Formula; Space group; Case; Method; Remark; Result; lab value
C12H12ErNaO12; #20; -; r2SCAN+rVV10; -; "hole density-of-states effective mass 5.6 m₀; Nv at 300 K 3.3e+20 per cm³; E(VB) − E(VB−1) 0.28 eV"; -
CsAgCeBr6; #163; -; r2SCAN; -; r2SCAN Eg w/o SOC 0.73 eV; -
CaGe(PO4)2; #12; -; r2SCAN; -; "main component Vzz of the EFG tensor at Ca -3.90 ×10²¹ V/m²; EFG asymmetry (Ca) 0.72; Ca quadrupolar coupling magnitude 3.84 MHz; highest pure quadrupole resonance frequency of calcium 0.778 MHz; main component Vzz of the EFG tensor at Ge -5.04 ×10²¹ V/m²; EFG asymmetry (Ge) 0.25"; -
Ag2CdSiSe3S; #8; -; HSE06; -; "calculated min. direct gap 1.65 eV; calculated band gap including spin-orbit coupling 1.50 eV"; -
HfCoRuGa; F-43m; -; HSE06; -; "calculated min. direct gap 0.16 eV; calculated band gap including spin-orbit coupling 0.15 eV; calculated Eg^dir (with SOC) 0.15 eV"; -
ZrFeAs; Pnma; -; r2SCAN; -; "mean Bader atomic volume of zirconium 14.5 Å3; mean Bader atomic volume of iron 13.3 Å3; mean Bader atomic volume of arsenic 20.3 Å3"; -
Sn6ON7; R3m; (11-23) surface; r2SCAN; -; specific surface energy 1.2 J m⁻²; -
TaB; #62; (211) facet; r2SCAN; -; specific surface energy 3.5 J m⁻²; -
YAg2Al2; P4/nmm; -; r2SCAN; -; "mean Bader atomic volume of yttrium 17.2 Å3; mean Bader atomic volume of silver 28.4 Å3; mean Bader atomic volume of aluminum 12.5 Å3"; -
Mo2S5; #1; -; r2SCAN; -; "density 3.98 g cm⁻³; E_compound − E_competing phases 4 meV atom⁻¹; cohesion energy 4.55 eV/atom"; -
ErPdGe; #44; -; r2SCAN; metallic, and in good metals electrons carry most of the heat; "bulk/shear modulus ratio 2.22; longitudinal speed of sound 4.23 km s⁻¹; S-wave velocity VS 2.24 km s⁻¹; average elastic wave velocity vm 2.51 km s⁻¹; Debye temperature 280 K; theoretical minimum κL 0.68 W m⁻¹ K⁻¹"; -
aluminum tantalum titanium oxide glass (Ta/(Al+Ta+Ti) = 0.31, Ti/(Al+Ta+Ti) = 0.3); -; -; r2SCAN+rVV10; a learned potential made the glass; "isochoric specific heat capacity from harmonic phonons at 500 K 0.564 J g⁻¹ K⁻¹; isochoric specific heat capacity from harmonic phonons at 600 K 0.589 J g⁻¹ K⁻¹"; -
MnIrGa; #107; -; PBEsol; not the ground state; frequency of the lowest Γ-point optical mode (negative values denote imaginary frequencies) 126.9 cm^-1; -
VPd4Ag; #47; -; r2SCAN; metallic, and in good metals electrons carry most of the heat; "bulk/shear modulus ratio 2.64; longitudinal speed of sound 4.79 km s⁻¹; S-wave velocity VS 2.40 km s⁻¹; average elastic wave velocity vm 2.70 km s⁻¹; Debye temperature 325 K; theoretical minimum κL 0.88 W m⁻¹ K⁻¹"; -
CsLiAg2Cl4; #121; -; r2SCAN+rVV10; -; average electron effective mass 0.42 m₀; -
BN; F-43m; O on N's site next to a vacancy of B; PBE0; -; "association energy for O_N• + V_B× → (O_N–V_B)• (> 0 is attractive) 1.29 eV; association energy for O_N• + V_B′ → (O_N–V_B)× (> 0 is attractive) 2.90 eV; association energy for O_N• + V_B′′ → (O_N–V_B)′ (> 0 is attractive) 3.53 eV"; -
CaGaSn; #156; -; r2SCAN; -; D(EF) 0.34 per eV per atom; -
Y2Co2Ag; #65; -; r2SCAN; -; "main component Vzz of the EFG tensor at Y 4.27 ×10²¹ V/m²; EFG asymmetry (Y) 0.84; main component Vzz of the EFG tensor at Co 2.93 ×10²¹ V/m²; EFG asymmetry (Co) 0.69; Co quadrupolar coupling magnitude 29.7 MHz; highest pure quadrupole resonance frequency of cobalt 6.05 MHz"; -
LiBiF6; R-3; electrons; HSE06 + spin-orbit coupling; -; "maximum PF/τ at 300 K 4.4 ×10¹⁰ W/(m K² s); maximum PF/τ at 600 K 11 ×10¹⁰ W/(m K² s); maximum PF/τ at 900 K 18 ×10¹⁰ W/(m K² s)"; -
C10H4Br2O3; #14; -; r2SCAN+rVV10; -; "occupation n_4p per Br atom 5.0; normalized first moment of the occupied Br 4p projected density of states about the VBM -2.15 eV"; -
matlockite-type BiOBr; -; -; BLYP; it relaxed far from the starting structure; volume per atom 36 A^3/atom; volume 20.64 Å³/atom (diffraction)
Mg5ZnS5Se; #146; -; MACE-MPA-0 (machine-learned potential); -; B0 54 GPa; -
NaBi2NbSe6; #12; -; mBEEF; doubtful: it includes the strain energy of another functional's geometry; formation energy per atom -0.5 eV/atom; -
GeCO4; #82; -; r2SCAN; doubtful; directionally averaged hole effective mass (harmonic mean) 4.125 m₀; -
LaMnCoGe2; #119; -; r2SCAN; -; "occupation n_3d per Co atom 7.8; mean energy of the filled cobalt 3d states measured from the Fermi level -2.06 eV; occupation n_4s per Ge atom 1.4; mean energy of the filled germanium 4s states measured from the Fermi level -9.00 eV; occupation n_4p per Ge atom 3.2; mean energy of the filled germanium 4p states measured from the Fermi level -2.98 eV"; -
Y2CuGe3; #69; dilute limit of Al doping; r2SCAN; -; "Al solution enthalpy 0.00 eV; E_sol(Al) at the solubility limit 0.22 eV; change in supercell volume due to one Al atom 2.5 Å3"; -
Pd9CuAu2; #123; -; r2SCAN; -; "maximum ρλ over the transport axes 8.98 ×10⁻¹⁶ Ω m²; spin polarization of the current 4 %"; -
Rb4K2BiAs; #187; -; r2SCAN+rVV10; -; "E_above_hull 12 meV atom⁻¹; cohesion energy 1.81 eV/atom; density 3.34 g cm⁻³; ΔHf (incl. SOC) -0.459 eV/atom"; -
rock-salt YN; -; -; HSE06; -; calculated min. direct gap 1.56 eV; smallest direct gap 1.45 eV (powder, optical absorption edge)
Ba2SbBr; R-3m; on the lattice of Ba2BiBr; SevenNet-l3i5 (machine-learned potential); -; "elastic constant C44 8.00 GPa; ν_VRH 0.302; polycrystalline P-wave velocity 1.854 km s⁻¹; polycrystalline transverse sound velocity 0.987 km s⁻¹; Debye temperature ΘD from the average sound velocity 94.16 K"; -
In2O(AsO4); #2; conduction-band electrons; HSE06 + spin-orbit coupling; -; "Seebeck coefficient (1e+18 cm⁻³ doping, 300 K) -487 μV/K; Seebeck coefficient (1e+19 cm⁻³ doping, 300 K) -292 μV/K; Seebeck coefficient (1e+20 cm⁻³ doping, 300 K) -116 μV/K; Seebeck coefficient (1e+21 cm⁻³ doping, 300 K) -26 μV/K"; -
CuNi3S4; #215; -; PBEsol; -; formation energy per atom -0.3 eV/atom; -